AgZr2B2 (P63/mmc) by r²SCAN → largest local moment 0.09 Bohr magnetons, magnetic polarization J 0.09 T, magnitude of the spin polarisation P at the Fermi energy 6 %, energy change from FM to the most stable non-FM ordering 2 meV per magnetic atom
Co (P-3m1) by r²SCAN → largest local moment 1.95 Bohr magnetons, magnetic polarization J 1.97 T, magnitude of the spin polarisation P at the Fermi energy 67 %, energy change from FM to the most stable non-FM ordering 59 meV per magnetic atom; vs expt.: Co (P63/mmc): ordered moment 1.71 μB (powder, for Co); Co (hcp, P63/mmc): saturation magnetisation 1.76 T (0 K)
TcO5S (Cmc21) by r²SCAN → largest local moment 1.14 Bohr magnetons, magnetic polarization J 0.00 T, energy change from FM to the most stable non-FM ordering -316 meV per magnetic atom
Fe3K8S8 (C2) by r²SCAN → largest local moment 3.50 Bohr magnetons
CrCl3 (R-3) by GGA-PBE → largest local moment 2.66 Bohr magnetons, magnetic polarization J 0.33 T, energy change from FM to the most stable non-FM ordering 0.0 meV per magnetic atom; vs expt.: CrCl3 (phase not stated): saturation magnetisation 0.388 T; CrCl3 (vacancy-ordered CdCl2 type): ordered moment 3 μB (for Cr)
MoFeMg2O6 (R3) by r2SCAN+U → largest local moment 3.45 Bohr magnetons, magnetic polarization J 0.44 T, energy change from FM to the most stable non-FM ordering 1 meV per magnetic atom
V4MnO5 (Immm) by r2SCAN+U → largest local moment 4.19 Bohr magnetons, magnetic polarization J 0.00 T, energy change from FM to the most stable non-FM ordering -252 meV per magnetic atom
NiMn12Cl24F2 (P-3) by r2SCAN+U → largest local moment 4.48 Bohr magnetons, magnetic polarization J 0.77 T, energy change from FM to the most stable non-FM ordering -10.6 meV per magnetic atom